LiAg3I4 in I-42m, +3% biaxial strain in the (001) plane | DFT-r2SCAN | cell length a: 6.731 angstrom | c-axis length: 12.40 angstrom | density ρ: 4.952 g/cm3 | average nearest-neighbor distance: 2.814 angstrom | shortest I–neighbor distance in the first coordination shell: 2.787 angstrom | longest I bond length in the first coordination shell: 2.861 angstrom
α-BIBO in C2 | revPBE+D3 | cell length a: 7.262 angstrom | b-axis lattice constant: 4.881 angstrom | c-axis length: 6.536 angstrom | beta: 104.88 deg [measured: a = 7.116, b = 4.993, c = 6.508 Å (monoclinic, crystal structure from earlier work, on the paper's own axes)]
Ga3 N1 P2 in Imm2, -0.8% biaxial strain parallel to (001) | DFT-PBEsol | cell length a: 3.596 angstrom | b-axis lattice constant: 10.85 angstrom | c-axis length: 5.125 angstrom | density ρ: 4.738 g/cm3 | average nearest-neighbor distance: 2.093 angstrom | shortest Ga–neighbor distance in the first coordination shell: 1.956 angstrom
Al2PSb in P3m1 | DFT-r2SCAN | cell length a: 4.101 angstrom | c-axis length: 6.789 angstrom | density ρ: 3.470 g/cm3 | average nearest-neighbor distance: 2.454 angstrom | shortest P–neighbor distance in the first coordination shell: 2.380 angstrom | longest P bond length in the first coordination shell: 2.465 angstrom
C2Cl4N3P in Cmcm, -1.5% biaxial strain in the (010) plane | HSE06+D3 | cell length a: 7.180 angstrom | b-axis lattice constant: 12.99 angstrom | c-axis length: 8.635 angstrom | density ρ: 1.969 g/cm3 | average nearest-neighbor distance: 1.552 angstrom | shortest C–neighbor distance in the first coordination shell: 1.306 angstrom
LaIr2 in Fd-3m | BEEF-vdW | cell length a: 7.769 angstrom [measured: a = 7.694 Å (single crystal, single-crystal X-ray diffraction)]
Ir1 Nb1 in P4/mmm | DFT-r2SCAN | cell length a: 2.863 angstrom | c-axis length: 3.871 angstrom | density ρ: 14.92 g/cm3 | average nearest-neighbor distance: 2.801 angstrom | average distance from Nb to its 12 nearest neighbors: 2.821 angstrom [measured: a = 2.848, c = 3.863 Å (diffraction), density = 15.2 g/cm³ (L1_0)]
P1 Sc3 in Pnma, magnesium-on-scandium substitution (Mg_{Sc}) (3-fold site), 1 out of 24 | DFT-r2SCAN | cell length a: 6.788 angstrom | b-axis lattice constant: 8.447 angstrom | c-axis length: 5.747 angstrom | per-atom volume change ΔV/V_0: -0.228 %
perovskite lanthanum titanium trioxide in Pnma, nickel-on-titanium substitution (Ni_{Ti}), 1 out of 8 | DFT-r2SCAN | cell length a: 5.595 angstrom | b-axis lattice constant: 7.892 angstrom | c-axis length: 5.589 angstrom | mean dopant-site bond length (CN = 6): 2.072 angstrom | per-atom volume change ΔV/V_0: 0.465 %
ordered InP0.2As0.6Sb0.2 in C2, silicon-on-arsenic substitution (Si_{As}) (site 2 of 3), 1 out of 9 | DFT-r2SCAN | cell length a: 6.137 angstrom | b-axis lattice constant: 30.94 angstrom | c-axis length: 4.332 angstrom | mean dopant-site bond length (CN = 4): 2.572 angstrom | per-atom volume change ΔV/V_0: -0.201 %
ordered VMn2Ge0.5Si0.5 in P4/mmm, P4/mmm site ordering, fraction of unlike pairs = 33% | DFT-r2SCAN | cell length a: 4.078 angstrom | c-axis length: 5.502 angstrom | density ρ: 7.665 g/cm3 | average nearest-neighbor distance: 2.458 angstrom
As4 Hg1 Sc4 Se1 in R3m | DFT-HSE06 | cell length a: 4.342 angstrom | c-axis length: 52.51 angstrom | density ρ: 4.410 g/cm3 | average nearest-neighbor distance: 2.612 angstrom | shortest Se–neighbor distance in the first coordination shell: 2.571 angstrom | longest Se bond length in the first coordination shell: 2.746 angstrom
InGa2Al3P6 in P-4m2 | DFT-r2SCAN | cell length a: 3.914 angstrom | c-axis length: 16.64 angstrom
alpha-Ta2C in P-3m1 | revTPSS | cell length a: 3.096 angstrom | c-axis length: 4.928 angstrom [measured: a = 3.103, c = 4.938 Å (β, hexagonal)]
Bi1 O6 Sb1 Sr2 in R-3, at 2 GPa | DFT-r2SCAN | cell length a: 5.980 angstrom | c-axis length: 14.12 angstrom | density ρ: 6.856 g/cm3 | average nearest-neighbor distance: 2.122 angstrom
Al1 Pd5 Pt2 in Pbam | DFT-r2SCAN | cell length a: 5.488 angstrom | b-axis lattice constant: 10.97 angstrom | c-axis length: 3.925 angstrom
B1 C1 Si2 Ti6 in C2/m, -1% biaxial strain parallel to (001) | DFT-r2SCAN | cell length a: 10.23 angstrom | b-axis lattice constant: 3.190 angstrom | c-axis length: 8.389 angstrom | density ρ: 4.440 g/cm3 | average nearest-neighbor distance: 2.231 angstrom | shortest Si–neighbor distance in the first coordination shell: 2.608 angstrom
ordered Ba0.5Ca0.5Te2 in P4/nbm | DFT-r2SCAN | cell length a: 7.047 angstrom | c-axis length: 8.547 angstrom
PtLi8 in I4/mmm, -1.2% biaxial strain in the (001) plane | DFT-r2SCAN (remark: doubtful) | cell length a: 8.563 angstrom | c-axis length: 4.107 angstrom | shortest Pt–neighbor distance in the first coordination shell: 2.661 angstrom | longest Pt bond length in the first coordination shell: 2.745 angstrom
plumbous oxide in P4/nmm | r2SCAN+rVV10 | cell length a: 3.483 angstrom | c-axis length: 6.078 angstrom | density ρ: 10.05 g/cm3 | average nearest-neighbor distance: 2.223 angstrom [measured: a = 3.975, c = 5.023 Å (red, tetragonal, 300 K), density = 9.334 g/cm³ (litharge, tetragonal, X-ray)]
Ti2Cu3 in P4/nmm | DFT-r2SCAN | cell length a: 3.118 angstrom | c-axis length: 13.93 angstrom | density ρ: 7.025 g/cm3 | average nearest-neighbor distance: 2.569 angstrom | shortest Cu–neighbor distance in the first coordination shell: 2.529 angstrom | longest Cu bond length in the first coordination shell: 3.118 angstrom [measured: a = 3.13, c = 13.95 Å (tetragonal)]
C4H4N8O2 in P21/c, at 6 GPa | r2SCAN+D3(BJ) | cell length a: 7.334 angstrom | b-axis lattice constant: 6.073 angstrom | c-axis length: 7.171 angstrom | density ρ: 2.208 g/cm3 | average nearest-neighbor distance: 1.167 angstrom | shortest C–neighbor distance in the first coordination shell: 1.070 angstrom [measured: C4H4N8O2 (P21/c): a = 7.581, b = 6.325, c = 7.891 Å (single crystal, 153 K, single-crystal X-ray diffraction, on the paper's own axes)]
Pt1 Se4 Ti1 in P-3m1 | r2SCAN+D3(BJ) | cell length a: 3.639 angstrom | c-axis length: 11.39 angstrom | density ρ: 7.103 g/cm3 | average nearest-neighbor distance: 2.532 angstrom
Nb1 O6 Sc1 Sr2 in C2/m, chlorine-on-oxygen substitution (Cl_{O}) (5-fold site), 1 out of 24 | DFT-r2SCAN | cell length a: 10.04 angstrom | b-axis lattice constant: 5.696 angstrom | c-axis length: 5.739 angstrom | mean dopant-site bond length (CN = 2): 2.444 angstrom | per-atom volume change ΔV/V_0: 3.087 %
Hf2 Mo1 Pt1 in Fm-3m | DFT-r2SCAN | cell length a: 6.579 angstrom | density ρ: 15.11 g/cm3 | average nearest-neighbor distance: 2.849 angstrom
BAlN2 in Pca21, -1.5% biaxial strain in the (001) plane | DFT-r2SCAN | cell length a: 4.738 angstrom | b-axis lattice constant: 5.791 angstrom | c-axis length: 4.496 angstrom | density ρ: 3.543 g/cm3 | average nearest-neighbor distance: 1.646 angstrom | shortest B–neighbor distance in the first coordination shell: 1.575 angstrom
Fe2 O4 Yb1 in R-3m | vdW-DF-cx | cell length a: 3.455 angstrom | c-axis length: 24.756 angstrom [measured: a = 3.45 Å]
Si2CN4 in Aea2 | DFT-HSE06 | cell length a: 5.485 angstrom | b-axis lattice constant: 13.90 angstrom | c-axis length: 4.858 angstrom | density ρ: 2.227 g/cm3 | average nearest-neighbor distance: 1.488 angstrom | shortest N–neighbor distance in the first coordination shell: 1.198 angstrom [measured: a = 5.44, b = 13.58, c = 4.81 Å (powder, diffraction, on the paper's own axes)]
TaW3S4Se4 in Pmm2 | r2SCAN+D3(BJ) | cell length a: 3.274 angstrom | b-axis lattice constant: 12.68 angstrom | c-axis length: 5.675 angstrom
As6 La1 Y5 in C2/m, +1% biaxial strain parallel to (010) | DFT-r2SCAN | cell length a: 7.287 angstrom | b-axis lattice constant: 12.42 angstrom | c-axis length: 7.287 angstrom | density ρ: 5.517 g/cm3 | average nearest-neighbor distance: 2.922 angstrom | shortest As–neighbor distance in the first coordination shell: 2.900 angstrom
N2 Sc1 Y1 in C2/m | DFT-r2SCAN | cell length a: 10.50 angstrom | b-axis lattice constant: 4.733 angstrom | c-axis length: 9.390 angstrom
Al4 Ni1 Rh3 in P4/mmm | DFT-r2SCAN | cell length a: 2.967 angstrom | c-axis length: 11.69 angstrom | density ρ: 7.671 g/cm3 | average nearest-neighbor distance: 2.547 angstrom